First-principles data

Compound, Symmetry, Case, measured, Functional, Remark, Result
orthorhombic Cr2Se2IBr, Ama2, -, -, r2SCAN+rVV10, -, maximum magnetic moment on an individual atom 2.96 μ_B; spontaneous magnetization 0.47 T; energy change from FM to the most stable non-FM ordering 4.1 meV per magnetic atom
spinel In2ZnO4, Fd-3m, -, -, PBEsol, -, lowest q = 0 optical phonon frequency ν_opt (minus sign if imaginary) 75.97 cm^-1; Tr(κL)/3 at 300 K 17.82 W/(m·K); lattice thermal conductivity (κxx + κyy + κzz)/3 at 300 K with one isotope per element 18.01 W/(m·K)
LuYAl2O6, Imm2, -, -, PBEsol, -, theoretical bandgap 4.49 eV
orthorhombic WVCsO6, Ima2, -, -, r2SCAN, -, mass per unit volume 5.80 g/cm3; energy above the lowest-energy combination of other phases 0 meV/atom; cohesion energy 5.85 eV/atom
orthorhombic ZrCs2Se3, Cmcm, -, -, r2SCAN, -, mass per unit volume 4.32 g/cm3; cohesion energy 4.08 eV/atom
hexagonal Ni13Ca3B2, P6/mmm, -, -, PBE, -, mass per unit volume 6.40 g/cm3; energy above the lowest-energy combination of other phases 4 meV/atom; cohesion energy 4.69 eV/atom; electronic density of states at the Fermi level N(EF) 0.74 per eV per atom
Pb2TeS, R-3m, -, -, r2SCAN+rVV10, -, V/N 30.0 A^3/atom
tetragonal MoTi2CN2, I4/mmm, -, -, PBEsol, -, DOS within ~0.2 eV of EF 0.429 states/eV per atom; modulus of rigidity (Hill average) 190.3 GPa; polycrystalline Young's modulus (Hill) 475.6 GPa; C11 584.7 GPa; C12 260.8 GPa; C13 127.2 GPa
BN, Amm2, -, "BN (hexagonal layered (h-BN), P63/mmc): highest zone-centre phonon = 1365 cm⁻¹ (powder, Raman spectroscopy)", r2SCAN+D4, without LO-TO splitting, highest optical phonon frequency at Γ 1308 cm^-1
orthorhombic MgBiF7, Imma, -, -, r2SCAN, -, ΔEf -2.58 eV/atom
RbBiS2, P63/mmc, -, "RbBiS2 (R-3m): band gap = 1.36 eV (300 K, thermal gap)", r2SCAN, -, theoretical bandgap 1.43 eV
tetragonal GaYN2, P-4m2, -, -, PBEsol on HSE06 bands + SOC, doubtful, "one-third of the trace of the electron mobility tensor at 300 K 507.9 cm²/(V s); electron mobility (⊥ c, 300 K) 496.5 cm²/(V s); electron mobility μn (avg. in strained plane, T = 300 K) 513.7 cm²/(V s); electron mobility perpendicular to the strained plane at 300 K 496.5 cm²/(V s)"
Li2TcO3, C2/c, -, -, r2SCAN, -, ΔEf -2.00 eV/atom
calcite CaCO3, R-3c, under biaxial strain of +1.6% in the (0001) plane, -, PW91, -, theoretical bandgap 5.02 eV
orthorhombic BiAu2Li4Sb, Amm2, -, -, r2SCAN, -, mass per unit volume 7.55 g/cm3; cohesion energy 2.76 eV/atom; electronic density of states at the Fermi level N(EF) 0.038 per eV per atom
monoclinic Sr2Ge2SeS3, Cc, -, -, r2SCAN, -, V/N 24.7 A^3/atom